S (Pnnm), +2.4% biaxial strain in the (010) plane, other dimensions held / evGW0@r²SCAN / theoretical smallest direct gap: 4.142 eV
KZrSbO<sub>5</sub> (C2/c, no. 15) / HSE06 / theoretical smallest direct gap: 3.652 eV
chalcopyrite CdSiAs2 (I-42d), -2.25% biaxial strain in the (100) plane / revM06 / theoretical smallest direct gap: 2.856 eV [measured: unstrained CdSiAs2 (I-42d): band gap = 1.6 eV]
Sr<sub>2</sub>Mn<sub>2</sub>OTe<sub>2</sub>F<sub>2</sub> (I4/mmm, no. 139), on the lattice of Sr2Mn2OSe2F2 / r²SCAN+rVV10 / theoretical smallest direct gap: 0.964 eV
CsKYInCl<sub>6</sub> (R3, no. 146) / HSE06 / theoretical smallest direct gap: 4.365 eV
Li<sub>2</sub>TlNbO<sub>4</sub> (I-42m, no. 121) / HSE06 / theoretical smallest direct gap: 4.348 eV
Ba<sub>6</sub>ZrO<sub>8</sub> (Fm-3m, no. 225) / HSE06 / theoretical smallest direct gap: 4.031 eV
ordered Ge<sub>2</sub>ZnO<sub>2</sub>Br<sub>1.5</sub>Cl<sub>0.5</sub> (P1, no. 1), at 4 GPa / BEEF-vdW / theoretical smallest direct gap: 2.433 eV
ScBN<sub>2</sub> (P3m1, no. 156) / DD-PBE0 / theoretical smallest direct gap: 2.951 eV
AgIn<sub>4</sub>AlSe<sub>8</sub> (P-42m, no. 111) / LDA / theoretical smallest direct gap: 0.379 eV
MgAl2O4 (Cmcm) / PBEsol / theoretical smallest direct gap: 5.076 eV
CsK<sub>2</sub>AsO<sub>4</sub> (I-42m, no. 121), at 5 GPa / HISS+SOC / theoretical smallest direct gap: 6.709 eV
In<sub>3</sub>AsSb<sub>2</sub> (Pmm2, no. 25) / TASK (remark: doubtful: the gap is so narrow that the bands may be crossed or inverted) / theoretical smallest direct gap: 0.082 eV
Hf<sub>2</sub>TiRu<sub>3</sub>Fe<sub>3</sub>Sn<sub>3</sub> (Imm2, no. 44) / r2SCAN / theoretical smallest direct gap: 0.272 eV
CS2 (Cmce), at 0.5 GPa / HSE06+D3 / theoretical smallest direct gap: 4.024 eV / m<sub>h</sub>* (harmonic average over directions): 1.299 m_e
ordered Hf<sub>0.25</sub>Zr<sub>0.75</sub>S<sub>0.75</sub>Se<sub>1.25</sub> (Cm, no. 8), at 8 GPa / HSE06+D3(BJ) / theoretical smallest direct gap: 0.566 eV
C<sub>4</sub>H<sub>3</sub>BrN<sub>2</sub> (P2<sub>1</sub>/c, no. 14), at 1 GPa / DD-r²SCANH / theoretical smallest direct gap: 5.829 eV
Cs<sub>2</sub>AlF<sub>5</sub> (P4/mmm, no. 123) / PBEsol+D3(BJ) / theoretical smallest direct gap: 6.412 eV
InAl3As2Sb2 (R3m), +3% biaxial strain in the (0001) plane / HSE06 / theoretical smallest direct gap: 0.942 eV / total energy per atom referenced to zero strain: 19.18 meV/atom / mean in-plane stress σ<sub>∥</sub> (positive = tensile): 3.566 GPa
SrZrO3 (Cmcm) / revM11 / theoretical smallest direct gap: 10.85 eV
Rb<sub>2</sub>KAu<sub>3</sub>Sb<sub>2</sub> (R-3m, no. 166), at 2 GPa / DD-r²SCANH+SOC / theoretical smallest direct gap: 1.716 eV
CsBrCl2 (P63/mmc), +3% biaxial strain in the (0001) plane / r2SCAN / theoretical smallest direct gap: 2.932 eV
NaHS (P2<sub>1</sub>/m, no. 11) / HSE06 / theoretical smallest direct gap: 4.345 eV
ordered ZrI<sub>2</sub>Br<sub>0.5</sub>Cl<sub>0.5</sub> (Pm, no. 6) / HSE06+D3(BJ) / theoretical smallest direct gap: 1.050 eV
B2NP (Pmn21), at 6 GPa / HSE06 / theoretical smallest direct gap: 1.620 eV
GePb<sub>2</sub>Te<sub>3</sub> (P-3m1, no. 164), at 4 GPa / HSE06 / theoretical smallest direct gap: 0.832 eV
Cs<sub>2</sub>CaCd<sub>2</sub>Se<sub>4</sub> (C2/m, no. 12), -3% biaxial strain in the (010) plane / DD-r²SCANH / theoretical smallest direct gap: 3.070 eV
K<sub>6</sub>AgAuO<sub>2</sub> (P-6m2, no. 187) / LAK / theoretical smallest direct gap: 1.136 eV
SbSe<sub>2</sub>S<sub>3</sub>F (P1, no. 1), on the lattice of AsSe2S3F / HISS / theoretical smallest direct gap: 1.909 eV
LiYS2 (R-3m) / DD-r²SCANH / theoretical smallest direct gap: 4.461 eV
ScAlN2 (P4/mmm), +2.4% biaxial strain in the (001) plane / LDA / theoretical smallest direct gap: 0.584 eV
ZrSiO<sub>4</sub> (Pmmm, no. 47) / PBE0 / theoretical smallest direct gap: 3.949 eV